First-principles data

crystal, symmetry, case, observed, theory, remark, result
CaB2S4, I4/m, -, -, PET-MAD-S 1.6 (machine-learned potential), -, bulk modulus 37 GPa
Ni-Au-Zn compound NiAuZn, Cm, -, -, r²SCAN, -, shear modulus 50.4 GPa; Young's modulus 137 GPa; Poisson ratio 0.36; density 12.9 g/cm³; hydrostatic bulk modulus 157 GPa; universal anisotropy index 0.81
ScVF7, Cmcm, -, -, r²SCAN+U, has imaginary modes; without LO-TO splitting, highest zone-center phonon 743 cm⁻¹
Rb2Cu2GeCl6, C2/m, -, -, r²SCAN+rVV10, -, field gradient Vzz (Rb) -0.83 ×10²¹ V/m²; field gradient's asymmetry (Rb) 0.65; quadrupole coupling size (Rb) 2.68 MHz; highest NQR line (Rb) 1.43 MHz; field gradient Vzz (Cu) 11.2 ×10²¹ V/m²; field gradient's asymmetry (Cu) 0.00
yttrium palladium zinc germanide (Y2Pd4ZnGe3), P-4m2, -, -, r²SCAN, -, interband ε2 (3 eV) 7.6; interband ε2 (5 eV) 6.7
InPS4, I-4, -, -, r²SCANh, -, formation energy -0.5 eV per atom
Al2PAsO8, Cmmm, +2.4% shear strain between [001] and [100], -, r²SCAN, without LO-TO splitting, highest zone-center phonon 896 cm⁻¹
sodium copper titanium fluoride (NaCuTiF6), P312, -, -, r²SCAN, doubtful: the cell and its end members may not have kept one structure, energy of mixing from Na2TiF6 and Cu2TiF6 in the P-31m structure 3.039 meV/atom
barium indium niobium oxide (Ba4InNbO8), Cmmm, conduction-band electrons, -, HSE06+SOC, -, highest power factor over relaxation time (300 K) 6.8 ×10¹⁰ W/(m K² s); highest power factor over relaxation time (600 K) 18 ×10¹⁰ W/(m K² s); highest power factor over relaxation time (900 K) 25 ×10¹⁰ W/(m K² s)
strontium hafnium oxide (Sr2HfO4), P4_2/ncm, -, -, r²SCAN, -, highest mode slope 8.9 cm-1/GPa; highest mode Gruneisen parameter 1.41; least Gruneisen parameter of modes from 50 cm-1 -0.2; bulk modulus 130 GPa
Hf4AgHgN2, P-3m1, 2 + 2 superlattice, -, PBEsol, -, computed band gap 0.0 eV
Pd-Cu-Ag compound Pd5Cu2Ag5, C2/m, -, -, r²SCAN, -, mean interband ε2 from 800 to 2500 nm 21
nickel chromium sulfide (NiCr11S16), P-1, -, -, r²SCAN, -, magnetisation 0.55 T; spin polarisation at Fermi level 100 %
Y-Sc-Al compound YScAl2, P4/mmm, -, -, r²SCAN, -, field gradient Vzz (Y) -0.74 ×10²¹ V/m²; field gradient's asymmetry (Y) 0.00; field gradient Vzz (Sc) 0.57 ×10²¹ V/m²; field gradient's asymmetry (Sc) 0.00; quadrupole coupling size (Sc) 3.02 MHz; highest NQR line (Sc) 0.646 MHz
CsCl-type RbCl, -, -, "RbCl (Fm-3m): highest zone-centre phonon 118 cm⁻¹ (film, far-infrared transmission)", r²SCAN+rVV10, without LO-TO splitting, highest zone-center phonon 116 cm⁻¹
Fe-Pt-Ga compound Fe2PtGa, P4/mmm, -, -, r²SCAN, -, "sizes of spin moments (with spin-orbit coupling, Fe) 2.93 μB; net spin moment (with spin-orbit coupling) 5.63 μB per formula unit"
CsTlIBr, R3m, -, -, r²SCAN+rVV10, -, field gradient Vzz (I) 1.82 ×10²¹ V/m²; field gradient's asymmetry (I) 0.00; quadrupole coupling size (I) 30.3 MHz; highest NQR line (I) 9.08 MHz; field gradient Vzz (Br) 0.074 ×10²¹ V/m²; field gradient's asymmetry (Br) 0.00
fergusonite LuNbO4, -, hole-type charge carriers, -, r²SCAN+SOC, -, Seebeck coefficient at 900 K (doping 1e+18 per cm³) 828 μV/K; Seebeck coefficient at 900 K (doping 1e+19 per cm³) 630 μV/K; Seebeck coefficient at 900 K (doping 1e+20 per cm³) 432 μV/K; Seebeck coefficient at 900 K (doping 1e+21 per cm³) 241 μV/K
mercury zinc selenide (HgZnSe2), Pna2_1, -, -, r²SCAN+SOC, "The undoped crystal's own electrons and holes change the coefficient by 10 μV/K or more up to 10¹⁸ per cm³ at 600 K and up to 10¹⁹ at 900 K, and the second set's often at heavier doping and lower temperature too. Those values, of which some even have their sign reversed, hang on the gap, and on giving electrons and holes the same relaxation time. r2SCAN usually makes a gap too narrow. HSE06 gives these bands a gap of 0.97 eV", "undoped conductivity over relaxation time (a, 600 K) 0.038 ×10¹⁸ per Ω m s; undoped conductivity over relaxation time (a, 900 K) 0.29 ×10¹⁸ per Ω m s; undoped conductivity over relaxation time (b, 900 K) 0.30 ×10¹⁸ per Ω m s"
Ba2Bi2O5, P21/c, "interstitial O, in the growth that favours it most", -, r²SCAN with HSE06 band edges, further charges may be stable, formation energy with Fermi level at valence band top (charge 0) 1.14 eV; formation energy with Fermi level at valence band top (charge -2) 3.98 eV
Sr-Au-Bi compound Sr2AuBi2, C2/m, -, -, r²SCAN+rVV10, -, mean Bader charge (Sr) 1.38 e; mean Bader charge (Au) -0.97 e; mean Bader charge (Bi) -0.90 e
C13H14N6O2, P-1, -, -, r²SCAN+rVV10, -, formation energy -0.1 eV per atom
NbS2/ML MoSSe (S side down), -, -, -, r²SCAN+rVV10, -, unrelaxed work of separation 0.324 J/m²; spacing 3.19 Å; work function of the contact 6.30 eV; change of vacuum level on adding the sheet -1.10 eV
Li4SeO5, C2/c, -, -, the RPA on the volume (on r²SCAN's orbitals), -, volume by the RPA 9.55 Å³ per atom